First-principles data

formula	space group	case	method	remark	result	experiment
InPd<sub>2</sub>	Pnma	-	r2SCAN	-	phonon cutoff frequency 200 cm^-1; DOS-weighted average phonon frequency ω<sub>av</sub> 124 cm^-1; Debye temperature θ<sub>D</sub> from the average phonon frequency 238 K; largest gap in the phonon spectrum 0 cm^-1; ZPE 23.0 meV per atom; isochoric specific heat capacity (298 K) 0.221 kJ/(kg K)	-
vanadium disulfide	P6<sub>3</sub>mc	-	r²SCAN + spin-orbit coupling	-	vanadium orbital moment m<sub>orb</sub> for S ∥ c -0.013 μB; m<sub>L</sub>(V) with spins along the a direction -0.019 μB	-
wolframite-type MgWO4	P2/c	-	r²SCANh	of the electrons alone, at long wavelengths	refr. index 1.99; Δn 0.194	refractive index = 1.988 (at 633 nm, least principal value, prism coupler)
Li2MnH4	Cmmm	-	r2SCAN	-	highest magnetic moment on any atom 3.47 μB; magnetisation μ<sub>0M</sub> 0.00 T; lowest energy among non-FM spin configurations, referenced to FM -36 meV per magnetic atom	-
HgSnSTe	C2/m	-	PBEsol	-	lowest Γ-point phonon frequency excluding acoustic modes (imaginary reported as negative) -30.33 cm^-1	-
TiAg<sub>3</sub>F<sub>7</sub>	R3m	-	r2SCAN	-	isochoric specific heat capacity (298 K) 0.474 kJ/(kg K)	-
CdAg<sub>2</sub>GeS<sub>4</sub>	I-42m	-	PBEsol	-	ΔH<sub>f</sub> -0.3 eV atom⁻¹	-
amorphous Hf<sub>0.78</sub>Ta<sub>0.22</sub>O<sub>2.11</sub>	-	-	r²SCAN+rVV10	a learned potential made the glass	Cahill–Pohl κ<sub>min</sub> at 300 K 0.87 W/mK; high-temperature k<sub>min</sub> from the Cahill model 0.96 W/mK; longitudinal acoustic velocity 4.63 km/s; S-wave velocity 2.35 km/s	-
Ca3BN3	P4/mmm	-	r2SCAN	-	m<sub>e</sub>* (∥ ab) 0.51 mₑ; electron effective mass along the c axis 0.31 mₑ	-
vanadium phosphorus trisulfide	Pnnm	-	r²SCAN+rVV10	-	volume per atom 18 Å³ per atom	-
dehydrated K-natrolite (Al<sub>2</sub>K<sub>2</sub>Si<sub>3</sub>O<sub>10</sub>)	-	-	r2SCAN	-	calculated minimum vertical gap between the valence and conduction bands 5.47 eV	-
In<sub>3</sub>MnNa<sub>3</sub>S<sub>8</sub>	R-3m	-	r²SCAN shifted to the HSE06 gap	-	n(E ⊥ c) at 589 nm 3.27; index of refraction for c-polarized light (589 nm) 2.52	-
PbAgCsF<sub>6</sub>	P312	-	optB88-vdW	doubtful: it relaxed to a cell whose proportions differ from the given one's by over 8%	ΔH<sub>f</sub> -2.1 eV atom⁻¹	-
ZrRb<sub>2</sub>ClI<sub>4</sub>Br	I4mm	-	r²SCAN+rVV10+SOC	-	harmonic average of the effective mass of holes over crystal directions 0.823 mₑ	-
RhSbTe	P2<sub>1</sub>3	temperature: 600, bands: hse06, carriers: electrons, doping: 19	phonons at Γ and the response to a field (r²SCAN)	-	ε<sub>s</sub> (AMSET input) 29.5; effective POP energy 25 meV	-
Pa<sub>2</sub>CrCdO<sub>8</sub>	I-4	-	r2SCAN	-	Pa 5f electron count per atom (filled states) 1.4; occupied Pa 5f band centre relative to the VBM -3.11 eV; O 2p electron count per atom (filled states) 4.7; occupied O 2p band centre relative to the VBM -3.42 eV	-
SrAgScSe3	P21/m	-	r²SCAN + spin-orbit coupling	The undoped crystal's own electrons and holes change the coefficient by 10 μV/K or more up to 10¹⁸ per cm³ at 900 K, and the second set's often at heavier doping and lower temperature too. Those values hang on the gap, and on giving electrons and holes the same relaxation time. r2SCAN usually makes a gap too narrow. HSE06 gives these bands a gap of 1.40 eV	undoped electrical conductivity over relaxation time along the best-conducting direction at 600 K 0.0016 ×10¹⁸ per Ω m s; undoped electrical conductivity over relaxation time along the best-conducting direction at 900 K 0.051 ×10¹⁸ per Ω m s; undoped conductivity-to-relaxation-time ratio in the second most conductive principal direction at 600 K 0.00083 ×10¹⁸ per Ω m s; undoped conductivity-to-relaxation-time ratio in the second most conductive principal direction at 900 K 0.025 ×10¹⁸ per Ω m s; undoped conductivity-to-relaxation-time ratio in the third most conductive principal direction at 600 K 0.00019 ×10¹⁸ per Ω m s; undoped conductivity-to-relaxation-time ratio in the third most conductive principal direction at 900 K 0.0049 ×10¹⁸ per Ω m s	-
Cr2IrAl2B2	Cmmm	-	r2SCAN	-	real permittivity ε′ at 633 nm 6.8; ε<sub>2</sub> at 633 nm 19	-
amorphous Si<sub>0.53</sub>Al<sub>0.47</sub>O<sub>x</sub>N<sub>y</sub> (N/(N+O) = 0.44)	-	-	r²SCAN+rVV10	a learned potential made the glass	ρ 2.930 g/cm³; Young's modulus E 173 GPa; average number of nearest neighbors per cation 4.17; mean nearest-neighbour bond distance 1.765 angstrom; formation energy -2.18 eV atom⁻¹	-
In<sub>5</sub>AuBa<sub>2</sub>	Cmcm	-	r2SCAN	-	N(E<sub>F</sub>) with SOC 0.36 per eV per atom	-
α-gallium nitride	-	V<sub>Ga</sub>-Mg<sub>Ga</sub>	HSE06	the host may rearrange around Mg_Ga–v_Ga(+1); the host may rearrange around Mg_Ga–v_Ga(0); Mg_Ga–v_Ga can rearrange into a lower defect	ε(0/+1) − E<sub>v</sub> 1.07 eV; E<sub>c</sub> − ε(0/+1) 2.13 eV	-
Au<sub>4</sub>Mn	I4/m	-	HSE06	-	volume per atom 17 Å³ per atom	-
InBiS<sub>2</sub> (10-11) surface	R-3m	half a layer of Bi termination above S	r²SCAN+rVV10	-	surface energy per unit area 0.5 J/m2	-
amorphous Si74Y15Ca11 oxynitride with 48% N	-	-	r²SCAN+rVV10	a learned potential made the glass	optical relative permittivity ε<sub>opt</sub> 3.45; static dielectric constant (electronic + ionic) 9.59	-